First-principles data

## beta-KSiH3 (space group Pnma), electrons
r2SCAN with spin–orbit coupling results
maximum PF/τ at room temperature with a Seebeck coefficient of at least 100 μV/K in magnitude: 12 ×10¹⁰ W/(m K² s)

## YMoN₃ (space group P2₁/m, No. 11)
DFT-r2SCAN results
bulk modulus B_0: 133 GPa

## Fr3Mn2O8 (space group R-3m)
r2SCAN+U results
3d-projected local density of states at the Fermi level per eV per manganese atom: 1.34
2p-projected local density of states at the Fermi level per eV per oxygen atom: 0.49

## FeIn2S4 (space group I-42m)
r2SCAN+rVV10 results
mean on-site interatomic force constant (IFC) for Fe: 135 N/m
mean on-site interatomic force constant (IFC) for In: 160 N/m
mean on-site interatomic force constant (IFC) for S: 133 N/m

## Cu₂HgS (space group I4̄2d, No. 122)
DFT-r2SCAN results
conduction-band density-of-states effective mass: 0.84 mₑ
N_c at room temperature: 1.9e+19 cm^-3
E_CB2 − E_CB1: 0.53 eV
hole eff. mass: 0.86 mₑ
m_h* (DOS): 2.5 mₑ
N_V (300 K): 1e+20 cm^-3

## K₃Ta₂BS₁₁ (space group Cc, No. 9)
r2SCAN+rVV10 results
K 3p electron count per atom (filled states): 6.0
occupied K 3p band center relative to the valence band maximum: -12.94 eV
Ta 5d electron count per atom (filled states): 3.7
B 2p electron count per atom (filled states): 2.3
S 3p electron count per atom (filled states): 4.5
occupied S 3p band center relative to the valence band maximum: -2.52 eV

## Rb2NaVS4 (space group Fddd)
r2SCAN+rVV10 results
electron effective mass: 2.60 mₑ

## Sn₃Ge₂Si₇ (space group Pm, No. 6), As_Ge (next to 3 Si and 1 Sn), 1 out of 8
SCAN+rVV10 results
computed largest gap near E_F: 0.368 eV
computed energy gap between occupied and unoccupied states: 0.000 eV

## CuInGeS₄ (space group I4̄, No. 82), (100) in-plane biaxial strain of +3%, no out-of-plane cell relaxation
SevenNet-l3i5 (machine-learned potential) results
E(ε) − E(0): 10.56 meV atom⁻¹
mean in-plane normal stress in the tension-positive convention: 2.316 GPa

## K2PuO2F4 (space group C2/m)
DFT-r2SCAN results
average volume per atom: 16 Å3/atom

## AlBr₃ (space group P2₁/c, No. 14)
B3LYP results
remark: it relaxed far from the starting structure
average volume per atom: 119 Å3/atom
experimental value: volume = 33.86 Å³/atom (diffraction)

## R-3m Bi2Te2S(0001) on R-3m Bi2Se3(0001)
r2SCAN+rVV10 results
work of separation W_sep: 0.30 J m-2
minimum interfacial distance: 3.77 Å

## ZrAuAl₂ (space group P4/mmm, No. 123), constrained to the ZrAuGa₂ lattice
DFT-r2SCAN results
product of resistivity and electron mean free path in the ab plane: 14.29 10⁻¹⁶ Ω m²
product of resistivity and electron mean free path along the c direction: 11.18 10⁻¹⁶ Ω m²

## film of TaN(112̄0) (P6̄m2) on SrZnO₂(001)
r2SCAN+rVV10 results
remark: this method failed a lab check: work of separation
work of separation W_sep: 2.48 J m-2

## MgGeN₂ (space group I4̄2d, No. 122)
DFT-r2SCAN results
remark: signs depend on the cell's orientation
ionic part of the EO coefficient r63: 0.99 pm/V
ionic part of the EO coefficient r41: 0.63 pm/V

## MgPt₂In (space group P4/mmm, No. 123)
MS2 results
computed band gap E_g: 0.0 eV

## (GaₓAs₁₋ₓ)₂O₃ (x = 0.75) (space group C2/m, No. 12), chemically disordered alloy
DFT-r2SCAN results
remark: The cell didn't keep the structure that is given, since its atoms moved up to 1.1 Å from their sites, so its values are those of a distorted form
enthalpy of formation: -1.8 eV/atom

## Co₃Cu (space group R3̄m, No. 166)
DFT-r2SCAN results
3d-projected local density of states at the Fermi level per eV per cobalt atom: 0.73
3d-projected local density of states at the Fermi level per eV per copper atom: 0.17

## Sc₄Bi₃Sb (space group Pm3̄m, No. 221), (1 0 0) slab
r2SCAN+rVV10 results
surface formation energy: 0.7 J m-2

## NaMnInBr₄ (space group P2₁/m, No. 11)
r2SCAN+U+rVV10 results
mean Na Bader volume: 10.4 Å³
mean Mn Bader volume: 14.2 Å³
mean In Bader volume: 31.0 Å³
mean Br Bader volume: 39.9 Å³

## monoclinic ZrO₂, migration of the cobalt interstitial, 2+ charge state, unpaired electrons: 1
DFT-HSE06 results
remark: If the spin changes on the way, to 3 unpaired electrons, the barrier in r2SCAN could be as low as 2.90 eV; If the spin changes on the way, to 3 unpaired electrons, the barrier in HSE06 could be as low as 2.59 eV; this method missed its lab check
migration energy E_m parallel to [1 0 1]: 3.16 eV

## Sc₅Mg (space group Cm, No. 8)
DFT-r2SCAN results
g(E_F): 0.96 per eV per atom

## ordered In₀.₂₅Ga₀.₇₅P₀.₅Sb₀.₅ (space group R3m, No. 160), V_Sb (q = 0) (next to 1 Ga and 3 In), periodic cell with 32 atoms
M06-2X results
computed energy gap between occupied and unoccupied states: 0.000 eV

## ordered Hf₀.₂₅Zr₀.₇₅C (space group Pm3̄m, No. 221)
vdW-DF-cx results
remark: doubtful: it includes the strain energy of another functional's geometry
enthalpy of formation: -1.1 eV/atom